Simulation summary

According to r²SCAN, KIO3 in R3c, #161 has a frequency of the highest phonon mode of 812 cm⁻¹, a highest LO phonon frequency at Γ of 812 cm⁻¹, an average phonon frequency ⟨ω⟩ of 282 cm⁻¹, a Debye temperature from the mean phonon frequency of 542 K, a largest phonon band gap of 345 cm⁻¹ and an E_ZPE of 52.5 meV per atom.

According to HSE06+SOC, the GaPSb (Sb fraction 0.9375)/In0.75Al0.25P0.3125Sb0.6875 heterojunction, strained to GaSb (001) has a conduction-band offset (In0.75Al0.25P0.3125Sb0.6875 minus GaP0.0625Sb0.9375) of -0.033 eV, a valence-band offset (GaP0.0625Sb0.9375 minus In0.75Al0.25P0.3125Sb0.6875) of 0.189 eV, a calculated energy gap of GaP0.0625Sb0.9375 of 0.529 eV and a calculated energy gap of In0.75Al0.25P0.3125Sb0.6875 of 0.686 eV.

According to rVV10, UFeSi in Pnma has a DOS within ~0.4 eV of E_F of 1.536 states/eV per atom.

At the r2SCAN+rVV10 level, Tl6SiCS7 in R3, #146 shows a V/N of 27 Å3/atom.

According to r²SCAN, HfIr4Sn6 in I-42m, #121 has a mean imaginary part of the interband dielectric function from 800 to 2500 nm of 22.

According to HSE, ordered Al0.75In0.25P0.5Sb0.5 in Cm, #8 has an E_f of -0.4 eV per atom.

At the r²SCAN level, Zn3GaRhO6 in R3m shows an energy above hull (E_hull) of 32 meV per atom, an energy of cohesion of 4.27 eV per atom and a density ρ of 6.27 g/cm3.

At the r2SCAN+D3 level, AlSb shows a V/N of 29 Å3/atom. Experimentally, it has a volume of 28.86 Å³/atom (diffraction).

According to AMSET without the carriers' screening of phonons (r2SCAN's bands fitted to HSE06's, with spin-orbit coupling), MgSnP2 in I-42d, #122 has a relative contribution of polar optical phonons to electron scattering in the pure crystal at 900 K of 92 %, an AMSET n-type PF_best/PF_worst at 900 K and the optimal doping for the best axis of 1.6, a (S²σ)_max along the best-performing axis (n-type, T = 900 K, AMSET) of 46.4 μW/(cm K²), an n-type electrical conductivity from AMSET at a carrier density of 10¹⁹ cm⁻³ and T = 900 K of 68 S/cm and a μ_n from AMSET at 900 K and 10¹⁹ electrons/cm³ of 42 cm²/Vs.

According to r²SCAN, CsBaBr3 in R-3c, #167 has a highest Γ-point phonon frequency of the simulation cell of 142.9 cm⁻¹.

At the r²SCAN level, UVSe3 in Pnma, #62 shows a centroid of the occupied Se 4p PDOS (E_VBM = 0) of -3.30 eV.

At the HSE level, a random solid solution of ScV0.25As0.75O4 in I4_1/amd, #141 shows a bandgap calculated with spin–orbit coupling (SOC) of 5.05 eV.

According to r²SCAN, TmRu2Si2 in I4/mmm has an elastic shear modulus of 85.1 GPa, a Young's modulus E of 219 GPa, a Poisson's ratio (μ) of 0.28, a density ρ of 8.75 g/cm3, a K of 168 GPa and an A_U of 0.24.

At the rVV10 level, CH6F6N3As in R-3m, #166 shows a V/N of 10 Å3/atom.

According to r2SCAN+rVV10, AgGaSiSe4 in I-4 (at 600 K) has a median phonon mean free path for heat conduction of 28 nm, a median velocity of the phonons responsible for heat conduction of 1.8 km s⁻¹ and a median lifetime of heat-carrying phonons of 13 ps.

According to r2SCAN shifted to the HSE06 gap, Th(AsO4)F in C2/m, #12 has a long-wavelength limit of the optical refractive index n_∞ of 1.70, an optical permittivity ε_opt of 2.90, a 589 nm refractive index of 1.72, a Δn (long-wavelength limit) of 0.037, a Δn(589 nm) of 0.039 and a constringence of 56.

According to GGA-PBEsol, ordered Cd0.625Zn0.375S0.875Te0.125 in Cm, #8 has an E_f of -0.6 eV per atom.

According to r²SCAN, Cu3(P2O7)2 in P-1, #2 has an electron eff. mass (25° off the (100) normal) of 3.6 mₑ, an effective mass of electrons at an angle of 12° to [111] of 6.0 mₑ and an electron effective mass at 17° from the normal to the ac plane of 20 mₑ.

According to r2SCAN+U, Sr3Mn2FeO9 in P-3m1, #164 (300 K) has a frequency at 50% cumulative lattice thermal conductivity for 100 nm grains of 105 cm⁻¹ and a frequency at 90% cumulative lattice thermal conductivity for 100 nm grains of 324 cm⁻¹.

At the r2SCAN+rVV10 level, Ba4PdBi2Sb2 in C2/m, #12 shows an effective mass of electrons at an angle of 8° to [101] of 0.47 mₑ, an electron effective mass along b of 1.1 mₑ and an effective mass of electrons at an angle of 17° to [10−1] of 1.3 mₑ.

According to r²SCAN, BaSrTa2O7 in Immm, #71 has a second-order elastic constant C44 of 71.4 GPa, a second-order elastic constant C55 of 45.4 GPa and a second-order elastic constant C66 of 83.3 GPa.

At the HSE level, rock salt MgTe shows a calculated band gap of 1.1 eV. When MgTe (phase not stated) is measured, the band gap is 3.5 eV (approximate).

According to vdW-DF-cx, NaNbTe2 in P-6m2, #187 has an E_f of -0.6 eV per atom.

According to PET-OMAD-S+D3(BJ) (machine-learned potential), CuAu3I4 in P-43m, #215 has a polycrystalline transverse sound velocity of 1.064 km s⁻¹ and a θ_D from the mean sound velocity of 116.1 K.